Calculated properties

Q: What does DFT-r2SCAN give for Sc8Ag2Sn in C2/m?
A: The single-crystal elastic constant C46 is 7.4 GPa.

Q: What does DFT-r2SCAN give for Rb2BiMoO4(PO4) in Ibca?
A: The single-crystal elastic constant C44 is 10.0 GPa, the single-crystal elastic constant C55 is 8.8 GPa and the single-crystal elastic constant C66 is 24.0 GPa.

Task: estimate the DFT-r2SCAN result for Ba2Pd6PtSb in C2/m.
Answer: single-crystal elastic constant C11 123 GPa, single-crystal elastic constant C12 58.3 GPa, single-crystal elastic constant C13 60.1 GPa, single-crystal elastic constant C22 125 GPa, single-crystal elastic constant C23 65.0 GPa and single-crystal elastic constant C33 123 GPa

Task: estimate the r²SCAN+rVV10 result for Rb4CdCl6 in R-3c.
Answer: single-crystal elastic constant C11 31.5 GPa, single-crystal elastic constant C12 13.2 GPa, single-crystal elastic constant C13 12.2 GPa, single-crystal elastic constant C33 41.3 GPa, single-crystal elastic constant C44 12.6 GPa and single-crystal elastic constant C14 -0.6 GPa

Task: estimate the DFT-r2SCAN result for La4IrSi3 in Pmm2.
Answer: single-crystal elastic constant C44 32.7 GPa, single-crystal elastic constant C55 17.0 GPa and single-crystal elastic constant C66 43.4 GPa

Task: estimate the r²SCAN+rVV10 result for C5H13Cl3N2Zn in P21.
Answer: single-crystal elastic constant C44 3.5 GPa, single-crystal elastic constant C55 8.9 GPa, single-crystal elastic constant C66 2.8 GPa, single-crystal elastic constant C15 -1.4 GPa, single-crystal elastic constant C25 1.7 GPa and single-crystal elastic constant C35 2.8 GPa

Q: What does r²SCAN+rVV10 give for ZnIn2TeS3 in P1?
A: The single-crystal elastic constant C24 is -6.1 GPa, the single-crystal elastic constant C25 is 1.4 GPa, the single-crystal elastic constant C26 is 5.3 GPa, the single-crystal elastic constant C34 is -6.6 GPa, the single-crystal elastic constant C35 is -6.3 GPa and the single-crystal elastic constant C36 is 1.1 GPa.

Q: What does r²SCAN+U give for La2ZnMnO6 in C2/m?
A: The single-crystal elastic constant C11 is 288 GPa, the single-crystal elastic constant C12 is 109 GPa, the single-crystal elastic constant C13 is 123 GPa, the single-crystal elastic constant C22 is 296 GPa, the single-crystal elastic constant C23 is 113 GPa and the single-crystal elastic constant C33 is 285 GPa.

Task: estimate the DFT-r2SCAN result for CrMn2B6 in Immm.
Answer: single-crystal elastic constant C44 254 GPa, single-crystal elastic constant C55 190 GPa and single-crystal elastic constant C66 316 GPa

Task: estimate the DFT-r2SCAN result for TiNb4Rh5 in P4/mmm.
Answer: single-crystal elastic constant C11 378 GPa, single-crystal elastic constant C12 120 GPa, single-crystal elastic constant C13 178 GPa, single-crystal elastic constant C33 372 GPa, single-crystal elastic constant C44 99.1 GPa and single-crystal elastic constant C66 34.9 GPa

Task: estimate the r²SCAN+U result for Ba4CaCu2Cr4F28 in C2.
Answer: single-crystal elastic constant C11 88.0 GPa, single-crystal elastic constant C12 38.9 GPa, single-crystal elastic constant C13 25.8 GPa, single-crystal elastic constant C22 83.4 GPa, single-crystal elastic constant C23 31.7 GPa and single-crystal elastic constant C33 80.1 GPa

Q: What does DFT-r2SCAN give for Cs2Rb2RhO4 in C2/m?
A: The single-crystal elastic constant C46 is 0.6 GPa.

Q: What does r²SCAN+U give for AgCoPO4 in P-1?
A: The single-crystal elastic constant C11 is 109 GPa, the single-crystal elastic constant C12 is 56.8 GPa, the single-crystal elastic constant C13 is 55.4 GPa, the single-crystal elastic constant C22 is 225 GPa, the single-crystal elastic constant C23 is 101 GPa and the single-crystal elastic constant C33 is 177 GPa.

Task: estimate the DFT-r2SCAN result for ScTi9N9 in P-1.
Answer: single-crystal elastic constant C11 486 GPa, single-crystal elastic constant C12 153 GPa, single-crystal elastic constant C13 145 GPa, single-crystal elastic constant C22 490 GPa, single-crystal elastic constant C23 134 GPa and single-crystal elastic constant C33 491 GPa

Task: estimate the DFT-r2SCAN result for RuAl3 in P42/mnm.
Answer: single-crystal elastic constant C11 236 GPa, single-crystal elastic constant C12 71.8 GPa, single-crystal elastic constant C13 94.5 GPa, single-crystal elastic constant C33 139 GPa, single-crystal elastic constant C44 92.8 GPa and single-crystal elastic constant C66 94.3 GPa

Task: estimate the DFT-r2SCAN result for RbBa2ReN4 in P21.
Answer: single-crystal elastic constant C44 24.9 GPa, single-crystal elastic constant C55 23.3 GPa, single-crystal elastic constant C66 10.4 GPa, single-crystal elastic constant C15 10.9 GPa, single-crystal elastic constant C25 -8.0 GPa and single-crystal elastic constant C35 -3.8 GPa

Q: What does DFT-r2SCAN give for Cs4Zn3F10 in Cmce?
A: The single-crystal elastic constant C44 is 15.0 GPa, the single-crystal elastic constant C55 is 17.2 GPa and the single-crystal elastic constant C66 is 13.9 GPa.

Q: What does DFT-r2SCAN give for CaMgIn6 in P-6m2?
A: The single-crystal elastic constant C11 is 54.1 GPa, the single-crystal elastic constant C12 is 40.3 GPa, the single-crystal elastic constant C13 is 36.0 GPa, the single-crystal elastic constant C33 is 49.4 GPa and the single-crystal elastic constant C44 is 5.8 GPa.

Q: What does DFT-r2SCAN give for Cu2GeTeS2 in Imm2?
A: The single-crystal elastic constant C11 is 127 GPa, the single-crystal elastic constant C12 is 30.3 GPa, the single-crystal elastic constant C13 is 56.8 GPa, the single-crystal elastic constant C22 is 131 GPa, the single-crystal elastic constant C23 is 53.1 GPa and the single-crystal elastic constant C33 is 100 GPa.

Q: What does r²SCAN+U give for CaLaCuFeO6 in Pc?
A: The single-crystal elastic constant C44 is 78.6 GPa, the single-crystal elastic constant C55 is 83.4 GPa, the single-crystal elastic constant C66 is 51.2 GPa, the single-crystal elastic constant C15 is -1.0 GPa, the single-crystal elastic constant C25 is 5.0 GPa and the single-crystal elastic constant C35 is -7.7 GPa.

Task: estimate the DFT-r2SCAN result for metanatrolite (Na2Al2Si3O10) in C2.
Answer: single-crystal elastic constant C46 3.8 GPa

Task: estimate the DFT-r2SCAN result for Sr3MgZn3 in Cmcm.
Answer: single-crystal elastic constant C11 42.1 GPa, single-crystal elastic constant C12 25.8 GPa, single-crystal elastic constant C13 27.8 GPa, single-crystal elastic constant C22 40.5 GPa, single-crystal elastic constant C23 17.5 GPa and single-crystal elastic constant C33 36.2 GPa

Task: estimate the r²SCAN+rVV10 result for Pt2SnSe6 in C2/m.
Answer: single-crystal elastic constant C11 36.4 GPa, single-crystal elastic constant C12 18.1 GPa, single-crystal elastic constant C13 19.6 GPa, single-crystal elastic constant C22 144 GPa, single-crystal elastic constant C23 39.3 GPa and single-crystal elastic constant C33 130 GPa

Task: estimate the DFT-r2SCAN result for SrLa2Ga4 in Immm.
Answer: single-crystal elastic constant C11 100 GPa, single-crystal elastic constant C12 27.0 GPa, single-crystal elastic constant C13 30.8 GPa, single-crystal elastic constant C22 85.2 GPa, single-crystal elastic constant C23 27.9 GPa and single-crystal elastic constant C33 97.2 GPa

Q: What does DFT-r2SCAN give for CoPd2 in I4/mmm?
A: The single-crystal elastic constant C11 is 314 GPa, the single-crystal elastic constant C12 is 89.3 GPa, the single-crystal elastic constant C13 is 136 GPa, the single-crystal elastic constant C33 is 241 GPa, the single-crystal elastic constant C44 is 93.3 GPa and the single-crystal elastic constant C66 is 32.1 GPa.

Task: estimate the DFT-r2SCAN result for Rh in Fm-3m.
Answer: single-crystal elastic constant C11 447 GPa, single-crystal elastic constant C12 202 GPa and single-crystal elastic constant C44 196 GPa
In experiments on Rh (Fm-3m), the C11 is 412.6 GPa (single crystal, 300 K), the C12 is 194 GPa (single crystal) and the C44 is 184.1 GPa (single crystal, 300 K).

Task: estimate the r²SCAN+rVV10 result for Rb5AgAs2 in P63/mmc (remark: elastically unstable).
Answer: single-crystal elastic constant C11 29.8 GPa, single-crystal elastic constant C12 14.6 GPa, single-crystal elastic constant C13 5.6 GPa, single-crystal elastic constant C33 41.9 GPa and single-crystal elastic constant C44 -1.0 GPa

Task: estimate the r²SCAN+U result for Sr4VMoO8 in C2/m.
Answer: single-crystal elastic constant C44 69.9 GPa, single-crystal elastic constant C55 102 GPa, single-crystal elastic constant C66 69.4 GPa, single-crystal elastic constant C15 1.0 GPa, single-crystal elastic constant C25 -1.7 GPa and single-crystal elastic constant C35 1.4 GPa

Q: What does r²SCAN+U give for BiCrWO6 in P42nm?
A: The single-crystal elastic constant C11 is 233 GPa, the single-crystal elastic constant C12 is 167 GPa, the single-crystal elastic constant C13 is 118 GPa, the single-crystal elastic constant C33 is 377 GPa, the single-crystal elastic constant C44 is 57.0 GPa and the single-crystal elastic constant C66 is 173 GPa.

Task: estimate the r²SCAN+rVV10 result for HfV2Se6 in C2/m.
Answer: single-crystal elastic constant C44 25.7 GPa, single-crystal elastic constant C55 28.8 GPa, single-crystal elastic constant C66 19.7 GPa, single-crystal elastic constant C15 10.5 GPa, single-crystal elastic constant C25 7.6 GPa and single-crystal elastic constant C35 22.4 GPa

Task: estimate the DFT-r2SCAN result for MnCoSi2 in P4/mmm.
Answer: single-crystal elastic constant C11 419 GPa, single-crystal elastic constant C12 187 GPa, single-crystal elastic constant C13 156 GPa, single-crystal elastic constant C33 441 GPa, single-crystal elastic constant C44 108 GPa and single-crystal elastic constant C66 171 GPa

Task: estimate the DFT-r2SCAN result for AgMg(SeO3)2 in C2/m.
Answer: single-crystal elastic constant C11 42.4 GPa, single-crystal elastic constant C12 35.8 GPa, single-crystal elastic constant C13 31.2 GPa, single-crystal elastic constant C22 187 GPa, single-crystal elastic constant C23 57.0 GPa and single-crystal elastic constant C33 95.0 GPa